{"compound": "HfPd6Zn", "space_group": "P4/mmm", "system": "+1.5% equibiaxial strain in (001)", "method": "SevenNet-0 (machine-learned potential)", "atomic volume [Å^3/atom]": 15.9}
{"compound": "Pt2AgCu3Al2", "space_group": "R3m", "method": "SevenNet-l3i5 (machine-learned potential)", "atomic volume [Å^3/atom]": 14.1}
{"compound": "PrC6N9", "space_group": "Cmcm", "method": "DFT-r2SCAN", "atomic volume [Å^3/atom]": 14.8, "experimental value": "volume = 14.39 Å³/atom (diffraction)"}
{"compound": "MnFe3N4", "space_group": "P-43m", "method": "DFT-PBEsol", "atomic volume [Å^3/atom]": 9.3}
{"compound": "Y3Pt2Zn3", "space_group": "P-62m", "method": "DFT-r2SCAN", "atomic volume [Å^3/atom]": 21.0}
{"compound": "CsTi12Mo3C12O6", "space_group": "P-62m", "method": "DFT-r2SCAN", "atomic volume [Å^3/atom]": 12.1}
{"compound": "KFeF3", "space_group": "Cmmm", "method": "r²SCAN+U", "atomic volume [Å^3/atom]": 14.0, "experimental value": "KFeF3 (Pm-3m): volume = 13.98 Å³/atom (diffraction)"}
{"compound": "Mn5Si3", "space_group": "I4mm", "method": "DFT-r2SCAN", "atomic volume [Å^3/atom]": 12.0, "experimental value": "Mn5Si3 (P63/mcm): volume = 12.38 Å³/atom (diffraction)"}
{"compound": "GePbC", "space_group": "I41md", "method": "DFT-HSE06", "remark": "doubtful: the cell's symmetry or starting geometry may have kept it from a lower structure", "atomic volume [Å^3/atom]": 20.4}
{"compound": "HgTe6", "space_group": "C2", "method": "r²SCAN+rVV10", "atomic volume [Å^3/atom]": 33.4}
{"compound": "Ti2V5Al", "space_group": "P4/mmm", "method": "DFT-r2SCAN", "atomic volume [Å^3/atom]": 15.2}
{"compound": "Ag2SnTeO6", "space_group": "R3", "method": "MACE-MPA-0 (machine-learned potential)", "atomic volume [Å^3/atom]": 14.5}
{"compound": "Be3SiB2", "space_group": "I-42d", "method": "DFT-r2SCAN", "atomic volume [Å^3/atom]": 8.6}
{"compound": "GeTe2O6", "space_group": "C2/c", "method": "DFT-r2SCAN", "atomic volume [Å^3/atom]": 21.1, "experimental value": "GeTe2O6 (P21/c): volume = 14.81 Å³/atom (293 K, diffraction)"}
{"compound": "HfRu5Ga4", "space_group": "P4/mmm", "method": "DFT-r2SCAN", "atomic volume [Å^3/atom]": 14.2}
{"compound": "Sn9C", "space_group": "R3m", "method": "DFT (LDA)", "atomic volume [Å^3/atom]": 30.4}